Calculated properties

Formula; Symmetry; System; Functional; Result; experimental value
zinc-blende GaP; F-43m; -; r2SCAN meta-GGA; cell volume per atom 20.3 Å³/atom; volume 20.24 Å³/atom (diffraction)
U2Ru3Be; R-3m; -; r2SCAN meta-GGA; "electron occupation of the 6d subshell per uranium atom 2.8; band center ε_6d − EF of occupied U states -2.97 eV; electron occupation of the 5f subshell per uranium atom 2.9; band center ε_5f − EF of occupied U states -1.17 eV; electron occupation of the 4d subshell per ruthenium atom 7.1; band center ε_4d − EF of occupied Ru states -2.60 eV"; -
Tl3Ca; Pm-3m; -; r2SCAN meta-GGA; "real part of the dielectric function at 633 nm -23; imaginary permittivity ε″ at 633 nm 7.3"; -
InBiSr2O6; Pn-3; -; r2SCAN meta-GGA; energy separation between the two highest valence bands 0.00 eV; -
Sn2CuTe3; Immm; uniaxial strain ∥ [100]: +1.2%; PET-OMAD-S (machine-learned potential); cell volume per atom 26.6 Å³/atom; -
Ta2Co7; C2/m; -; DFT-LDA; magnetic moment per atom 0.64 μB per atom; -
RuB2-type osmium diboride; -; (010)-oriented surface, a half-occupied layer of Os termination above B; r2SCAN meta-GGA; directionally averaged tensile surface stress 1.9 N/m; -
alpha-VO4Te; P21/c; temp. 600 K; r2SCAN+U; "lattice component of thermal conductivity (κl) 3.9 W/(m K); monoisotopic lattice thermal conductivity 3.9 W/(m K); phonon thermal conductivity κph in grains of size 100 nm 2.9 W/(m K); phononic thermal diffusivity 1.3 mm²/s; isochoric heat capacity per unit volume 2.96 MJ/(m³ K); Cv-weighted anharmonic phonon linewidth as % of frequency 3.2"; -
tantalum disulphide; R-3m; -; r2SCAN+rVV10; "elastic constant C11 179 GPa; elastic constant C12 38.9 GPa; elastic constant C13 10.5 GPa; elastic constant C33 47.5 GPa; elastic constant C44 8.8 GPa"; -
ScTl3F6; Fm-3m; holes; r2SCAN + spin-orbit coupling; "peak thermoelectric power factor per relaxation time at 300 K 18 ×10¹⁰ W/(m K² s); peak thermoelectric power factor per relaxation time at 600 K 31 ×10¹⁰ W/(m K² s); peak thermoelectric power factor per relaxation time at 900 K 33 ×10¹⁰ W/(m K² s)"; -
Ca3SiO4Br2; P-1; electrons; HSE06 + spin-orbit coupling; "peak thermoelectric power factor per relaxation time at 300 K 2.5 ×10¹⁰ W/(m K² s); peak thermoelectric power factor per relaxation time at 600 K 7.2 ×10¹⁰ W/(m K² s); peak thermoelectric power factor per relaxation time at 900 K 14 ×10¹⁰ W/(m K² s)"; -
GaSiTe3; C2/m; -; r2SCAN+rVV10; "hull distance 102 meV/atom; crystal binding energy relative to isolated atoms 3.21 eV atom⁻¹; volumetric mass density 5.18 g/cm3; heat of formation with spin-orbit effects included -0.132 eV atom⁻¹"; -